Fe Σ5(210) GB with Sn | spin-polarised PBE | GB segregation energy: -0.795 eV per solute | weakest-bound solute segregation energy: -0.795 eV | GB expansion: 1.43 Å
ZrNCl (P-3m1) | r2SCAN+D4 | mean atomic volume: 18.5 A^3/atom; vs experiment: ZrNCl (R-3m): volume 17.29 Å³/atom (diffraction)
TaWSi (P3m1) | PBEsol | mean atomic volume: 16.2 A^3/atom
rock-salt LaS (Fm-3m), +2% biaxial strain in the (001) plane | PBEsol | electrical resistivity at 300 K: 16.0 μΩ-cm; vs experiment: unstrained LaS (Fm-3m): resistivity 25 μΩ cm (295 K)
MnHg2Tl2 (C2/m) | r²SCAN | E_form: 0.09 eV/atom
W2AgPt (Pmm2) | PBEsol | electrical resistivity at 300 K: 20.7 μΩ-cm
C2H2N2Se (Cmcm) | r2SCAN+D4 | E_form: 0.21 eV/atom
WIr3O8 (Cmmm), neutral O vacancy defect (Vac(O)) (site 1 of 3), 24-atom supercell | PBE | average outward displacement of the defect's nearest neighbors: -0.130 Å | largest displacement of a host atom: 0.181 Å
CrSbO4 (Cmmm) | r2SCAN+U, averaged at 300 K | average effective mass of holes: 3.39 m_0
KCuZrSe3 (Cmmm) | HSE06 | net spin moment: 0.00 μ_B/atom
SrY4Ge3 (P-6c2) | r²SCAN | mean atomic volume: 26.5 A^3/atom
PdNiP (P31m), neutral Ni-on-Pd antisite, 27-atom cell | PBEsol | average outward displacement of the defect's nearest neighbors: -0.055 Å | largest displacement of a host atom: 0.107 Å
LiO3 (Imm2) | HSE06 | calculated minimum direct band gap: 3.33 eV
BaFe2O2S2 (Pmna), transition: Néel | r2SCAN fit to orders, mean field | T_N^MF (total-energy mapping): 2347 K
ThCu2Sb2 (P-3m1) | r²SCAN | mean atomic volume: 23.6 A^3/atom
rock-salt LiCl (Fm-3m) | HSE06, on the structure from r2SCAN+rVV10 | high-frequency dielectric constant (HSE06): 2.85; vs experiment: electronic permittivity 2.7 (rocksalt, long-wavelength electronic)